Calculated properties

* Ba3 Zn4 (Cmcm): r²SCAN volume per atom 30.9 Å3/atom
* ZnS (P63mc), at 10 GPa: r2SCAN0 volume per atom 17.7 Å3/atom; vs expt.: ZnS (10-layer polytype, P63mc) at ambient pressure: volume = 19.76 Å³/atom (diffraction)
* Ag1 Al3 Ni4 (P4/mmm): PET-OMat-S (machine-learned potential) volume per atom 12.5 Å3/atom
* Sn1 Te1 Y1 (P4/nmm): r2SCAN+rVV10 volume per atom 27.9 Å3/atom
* C3Se8 (P-1): r2SCAN+D3(BJ) volume per atom 23.7 Å3/atom
* NiPd6Zn5 (Cmmm): r²SCAN volume per atom 13.7 Å3/atom
* H2 K2 S1 Se1 (Pm): SevenNet-l3i5 (machine-learned potential) volume per atom 25.2 Å3/atom
* Ir5 Ru1 (Cmmm), (001)-plane biaxial strain: +3%: r²SCAN volume per atom 14.6 Å3/atom